[r2SCAN+U] GdCuW2O8 (P-1, #2): atomic volume = 12.6 Å3/atom [experiment: volume 12.63 Å³/atom (diffraction)]
[r2SCAN+rVV10 with HSE06 band edges] h-boron nitride (P6_3/mmc, #194), interstitial tantalum atom (Ta_i): unpaired-spin count for q = +2 = 3, unpaired-spin count for q = +1 = 2, unpaired-spin count for q = 0 = 1, unpaired-spin count for q = -1 = 0.00
[DFT-HSE06] TiReSeTe3 (P3m1, #156) (remark: doubtful: it includes the strain energy of another functional's geometry): enthalpy of formation = -0.34 eV atom⁻¹
[DFT-r2SCAN] Ag3VO4 (R3m): crystal density = 6.14 g/cm3, decomposition energy (negative if stable) = 29 meV per atom
[DFT-r2SCAN] Fe12SiB5 (Immm, #71): average atomic basin volume of iron from Bader analysis = 10.0 Å^3, average atomic basin volume of silicon from Bader analysis = 12.7 Å^3, average atomic basin volume of boron from Bader analysis = 8.2 Å^3
[DFT-HSE06] BaInBi (P3m1, #156) (remark: doubtful: it includes the strain energy of another functional's geometry): enthalpy of formation = -0.71 eV atom⁻¹
[DFT-r2SCAN] AlBNP (Pmc2_1, #26): maximum distance from P to its first-shell neighbors = 2.021 Å
[DFT-r2SCAN] MoSCl (F-43m, #216): number of electrons in occupied 4d states per Mo atom = 5.1, occupied Mo 4d band centre relative to the VBM = -2.80 eV, number of electrons in occupied 3p states per S atom = 4.2, occupied S 3p band centre relative to the VBM = -3.84 eV, number of electrons in occupied 3p states per Cl atom = 5.4, occupied Cl 3p band centre relative to the VBM = -4.43 eV
[DFT-r2SCAN] SrGaH4I (C2/m, #12): energy above the convex hull = 40 meV per atom, energy of cohesion = 2.74 eV atom⁻¹, crystal density = 3.65 g/cm3, formation energy with SOC = -0.560 eV atom⁻¹
[PET-MAD-S 1.6+D3(BJ) (machine-learned potential)] HgGeCl6 (R-3, #148): min. optical phonon freq. at Γ (imag. as negative) = 34.89 cm⁻¹
[PET-OMat-S (machine-learned potential)] Hf2CoCu (Fm-3m, #225): min. optical phonon freq. at Γ (imag. as negative) = 73.48 cm⁻¹
[r2SCAN+SOC] Bi2(SO4)3 (bismuth(III) sulfate) (R-3, #148), p-type transport (remark: The holes are so heavy that they may hop rather than move in bands, which the calculation assumes): Seebeck coefficient S at T = 300 K and doping concentration 1e+18 cm⁻³ = 790 μV/K, Seebeck coefficient S at T = 300 K and doping concentration 1e+19 cm⁻³ = 591 μV/K, Seebeck coefficient S at T = 300 K and doping concentration 1e+20 cm⁻³ = 392 μV/K, Seebeck coefficient S at T = 300 K and doping concentration 1e+21 cm⁻³ = 186 μV/K